Simulation summary

r²SCAN+rVV10 predicts that Al7Sb9 (F-43m) has a shear modulus of 12 GPa and a Young's modulus of 32 GPa.
r²SCAN gives TaVWRu (F-43m) a shear modulus of 123 GPa, a Young's modulus of 320 GPa, a Poisson ratio of 0.30, a density of 14.2 g/cm³, a hydrostatic bulk modulus of 264 GPa and a universal anisotropy index of 0.32.
r²SCAN predicts that ZnNa2GeO4 (Pc) has a shear modulus of 29.7 GPa, a Young's modulus of 79.0 GPa, a Poisson ratio of 0.33, a density of 3.89 g/cm³, a hydrostatic bulk modulus of 75.8 GPa and a universal anisotropy index of 0.91.
GGA-PBEsol predicts that Ti5O3N4 (C2/m) has a shear modulus of 118 GPa and a Young's modulus of 299 GPa.
r²SCAN gives GaPd6Sc (Cmmm) a shear modulus of 37.0 GPa, a Young's modulus of 103 GPa, a Poisson ratio of 0.39, a density of 10.3 g/cm³, a hydrostatic bulk modulus of 161 GPa and a universal anisotropy index of 12.
r²SCAN gives Cr5As4 (I4/m) a shear modulus of 48.1 GPa, a Young's modulus of 114 GPa, a Poisson ratio of 0.19, a density of 6.14 g/cm³, a hydrostatic bulk modulus of 61.0 GPa and a universal anisotropy index of 0.98.
r²SCAN gives Zr2HfO (Pnna) a shear modulus of 77.8 GPa, a Young's modulus of 198 GPa, a Poisson ratio of 0.27, a density of 8.79 g/cm³, a hydrostatic bulk modulus of 146 GPa and a universal anisotropy index of 0.34.
r²SCAN+rVV10 gives InTe (R3m) a shear modulus of 13.5 GPa, a Young's modulus of 33.8 GPa, a Poisson ratio of 0.25, a density of 5.63 g/cm³, a hydrostatic bulk modulus of 21.1 GPa and a universal anisotropy index of 1.1. Experimentally, InTe (I4/mcm) has a bulk modulus of 28.7 GPa (high-pressure diffraction). Experimentally, InTe (tetragonal, I4/mcm) has a density of 6.29 g/cm³.
r²SCAN+U predicts that ScMnO3 (P2_1/c) has a shear modulus of 71.3 GPa, a Young's modulus of 182 GPa, a Poisson ratio of 0.28, a density of 4.66 g/cm³, a hydrostatic bulk modulus of 120 GPa and a universal anisotropy index of 1.0. Experimentally, ScMnO3 (hexagonal, LuMnO3 type, P63cm) has a density of 4.48 g/cm³ (X-ray).
r²SCAN predicts that La2VIr3P4 (P-4m2) has a shear modulus of 77.2 GPa, a Young's modulus of 199 GPa, a Poisson ratio of 0.29, a density of 9.86 g/cm³, a hydrostatic bulk modulus of 158 GPa and a universal anisotropy index of 0.05.
r²SCAN predicts that Mg3Ga4Al2 (C2/m) has a shear modulus of 23.3 GPa, a Young's modulus of 61.9 GPa, a Poisson ratio of 0.33, a density of 3.87 g/cm³, a hydrostatic bulk modulus of 57.3 GPa and a universal anisotropy index of 0.96.
r²SCAN predicts that CuKCsPO4 (P2_12_12_1) has a shear modulus of 12 GPa and a Young's modulus of 29 GPa.
r²SCAN predicts that HfTi5N5 (C2/m) has a shear modulus of 142 GPa, a Young's modulus of 358 GPa, a Poisson ratio of 0.26, a density of 6.84 g/cm³, a hydrostatic bulk modulus of 247 GPa and a universal anisotropy index of 0.06.
r²SCAN gives rock-salt ScS (Fm-3m) a shear modulus of 58.9 GPa, a Young's modulus of 149 GPa, a Poisson ratio of 0.27, a density of 3.62 g/cm³, a hydrostatic bulk modulus of 107 GPa and a universal anisotropy index of 1.5. Experimentally, it has a density of 3.66 g/cm³ (x-ray).
GGA-PBEsol gives Mo2Mn3Si (P63/mmc) a shear modulus of 118 GPa and a Young's modulus of 308 GPa.
r²SCAN gives Sn6Fe6Ti (P6/mmm) a shear modulus of 65.4 GPa, a Young's modulus of 164 GPa, a Poisson ratio of 0.25, a density of 8.31 g/cm³, a hydrostatic bulk modulus of 111 GPa and a universal anisotropy index of 0.25.